Computed values

TiRuRhGa (space group F-43m), at 300 K by DFT-r2SCAN -> cutoff frequency for 50% of the phonon heat transport in 100 nm grains 138 cm⁻¹, cutoff frequency for 90% of the phonon heat transport in 100 nm grains 213 cm⁻¹
La12Ni6Te (space group No. 204) by DFT-r2SCAN -> unscreened plasma energy of the conduction electrons 1.66 eV, first (lowest) plasmon energy 10.46 eV, −Re(ε)/Im(ε) at a wavelength of 633 nm 0.17, total solar absorptance of an opaque surface 40 %, luminous transmittance T_lum for a 10 nm thin film 29 %, mean interband ε″ (800–2500 nm) 43
Pt3Ag5 (space group P4/mmm) by rMS-RPBEl (remark: doubtful) -> D(E) averaged from about 0.2 eV below to about 0.2 eV above EF 0.734 states/eV per atom
BaLaCrTiO6 (space group No. 51) by r²SCAN+U -> m*h,a 3.6 m₀, mh* (∥ b) 4.6 m₀
PtVO4 (space group I41md), at 300 K by DFT-r2SCAN -> median mean free path of heat carriers 82 nm, median group speed of heat-conducting phonon modes 3.6 km/s, κ-weighted median phonon relaxation time 18 ps
Sr3InTi2O9 (space group P-3m1) by DFT-r2SCAN -> principal component of the electric field gradient at the indium site -1.69 ×10²¹ V/m², In quadrupolar asymmetry parameter ηQ 0.00, magnitude of the In quadrupole coupling constant 31.5 MHz, highest-frequency In NQR line 5.25 MHz, principal component of the electric field gradient at the titanium site 0.47 ×10²¹ V/m², Ti quadrupolar asymmetry parameter ηQ 0.00
NaTlNpF6 (space group No. 163) by DFT-r2SCAN -> Np–F nearest-neighbor distance 2.17 angstrom, Na–F nearest-neighbor distance 2.31 angstrom, Tl–F nearest-neighbor distance 2.80 angstrom
TlV3O6(SeO3)2 (space group P63) by r²SCAN+rVV10 (remark: without LO-TO splitting) -> ω_max(Γ) 971 cm⁻¹
Cs5H3I2 (space group No. 12) by r²SCAN+rVV10 shifted to the HSE06 gap -> n∞ 1.69, optical permittivity ε_opt 2.86, RI at 589 nm 1.73, zero-frequency electronic birefringence Δn(0) 0.008, Δn at 589 nm 0.009, constringence 22
largely disordered Au3Pb–ZrO2 interface, with 7 interfacial O atoms per nm² by DFT-r2SCAN (remark: a learned potential made the glass; this method failed its lab check) -> effective gate work function φm,eff 5.645 eV
MnAgAu2 (space group No. 119) by DFT-r2SCAN -> mean net atomic charge of Mn from Bader analysis 1.01 e, mean net atomic charge of Ag from Bader analysis 0.04 e, mean net atomic charge of Au from Bader analysis -0.52 e
C18H30N8NiO10 (space group P-1) by r²SCAN+rVV10 -> onset of opposite-spin states below the top of the valence band 0.15 eV, opposite-spin CBM relative to the overall CBM 0.00 eV
CaZnPF (space group No. 129) by DFT-r2SCAN -> valence-band hole effective mass within the ab plane 0.36 m₀
Tb2Mn12P7 (space group No. 174) by DFT-r2SCAN -> mean net atomic charge of Tb from Bader analysis 1.55 e, mean net atomic charge of Mn from Bader analysis 0.58 e, mean net atomic charge of P from Bader analysis -1.45 e
K3CeTm3S8 (space group No. 166) by r²SCAN+rVV10 -> valence-band hole effective mass within the ab plane 0.92 m₀, m*h,∥c 16 m₀
ZrSi2-type hafnium disilicide by PBEsol with spin–orbit coupling -> electron-phonon coupling parameter λep 0.23, share of the total EPC constant due to the three lowest-frequency phonon branches 24 %, superconducting transition temperature 0.00 K, superconducting critical temperature Tc (anisotropic calculation) 0.00 K, phonon-enhanced Sommerfeld coefficient 1.9 mJ/(K² mol of formula units), N(EF) for both spins 0.22 per eV per atom
Nb4C3O2 (space group No. 12) by r²SCAN with the coupling to phonons -> γ (r2SCAN) 9.80 mJ/(mol K²)
C2CuN2Se2 (space group No. 12) by r²SCAN+D3(BJ) -> calculated density 3.669 g/cm^3, ⟨dNN⟩ 1.537 angstrom, lattice parameter along the a axis 12.14 angstrom, b 3.534 angstrom, c lattice constant 5.797 angstrom, lattice angle β of the conventional cell 95.70 degrees
lutetium nickel borocarbide (space group No. 139) by PBE+D3 -> C33 325 GPa, C44 58.6 GPa, C66 154 GPa [experiment: C33 = 306.8 GPa (77 K, ultrasonic phase method), C44 = 59.7 GPa (77 K, ultrasonic phase method), C66 = 157.1 GPa (77 K, ultrasonic phase method)]
Mg2CdZnSe4 (space group P-4m2) by DFT-PBEsol -> θD^el 224.6 K
C10H8O6Zn (space group No. 15) by r²SCAN+rVV10 and r²SCAN -> Frohlich coupling strength for holes 6.23, average LO phonon energy 42 meV
half-Heusler NbRuSb (space group F-43m), Ru 3d core level, reference: ruthenium, in space group 194 by DFT-r2SCAN -> BE relative to the VBM 279.27 eV, core-electron binding energy shift (ΔCEBE) -0.73 eV, core-level binding energy shift due to initial-state effects -1.23 eV, final-state relaxation component of ΔBE 0.50 eV
Lu2SiO5 (space group P21/c), Lu and Si on each other's sites, charge: 0 by DFT-r2SCAN -> total energy change on exchanging the positions of two nearby atoms 4.78 eV
Mo3Si4 (space group I4/mmm), (103) surface by DFT-r2SCAN -> WF 4.90 eV
Pr3Au3Sb4 (space group No. 220), at 600 K by r²SCAN+rVV10 -> frequency at 50% cumulative lattice thermal conductivity 28 cm⁻¹, frequency at 90% cumulative lattice thermal conductivity 64 cm⁻¹
InAl2P2N (space group No. 156) by DFT-PBEsol -> Voigt–Reuss–Hill shear modulus 44.68 GPa, Young's modulus (Voigt–Reuss–Hill average) 116.0 GPa, C11 164.7 GPa, C12 63.53 GPa, C13 54.14 GPa, C33 192.1 GPa
Ni3IrCu2 (space group No. 70) by DFT-r2SCAN -> nickel 3d density of states at the Fermi energy per eV per nickel atom 1.10, iridium 5d density of states at the Fermi energy per eV per iridium atom 0.90, copper 3d density of states at the Fermi energy per eV per copper atom 0.21
orthorhombic Pd3S (001)/tetragonal CuBS2 (110) Schottky contact by r²SCAN+rVV10 with HSE06 band edges (remark: this method failed a lab check: a barrier's change between two metals on one substrate) -> φBn 1.53 eV, φBp 1.20 eV
Sc2CoNiGa10 (space group No. 123) by DFT-r2SCAN -> principal component of the electric field gradient at the scandium site -0.66 ×10²¹ V/m², Sc quadrupolar asymmetry parameter ηQ 0.00, magnitude of the Sc quadrupole coupling constant 3.50 MHz, highest-frequency Sc NQR line 0.750 MHz, principal component of the electric field gradient at the nickel site -0.75 ×10²¹ V/m², Ni quadrupolar asymmetry parameter ηQ 0.00
GeAs2Te4 (space group R-3m) by HSE06+D3 -> theoretical min. direct gap 0.37 eV
gallium(III) sulfide (space group No. 166) by rev-vdW-DF2 -> average volume per atom 19.1 Å³/atom [experiment: Ga2S3 (Cc): volume = 21.34 Å³/atom (294 K, diffraction)]
ordered Ba0.5Sr0.5Zn2 (space group No. 44) by DFT-HSE06 (remark: doubtful: it includes the strain energy of another functional's geometry) -> ΔHf -0.18 eV per atom